{"formula": "zincblende boron monophosphide", "case": "+0.5% uniaxial deformation along [111]", "observed": "unstrained BP (F-43m): volume 11.68 Å³/atom (diffraction)", "xc": "PBE+D3(BJ)", "V/N [Å³ per atom]": 11}
{"formula": "KCuZnTe2 (potassium copper zinc telluride)", "sg": "I-4m2", "xc": "r²SCAN", "V/N [Å³ per atom]": 27}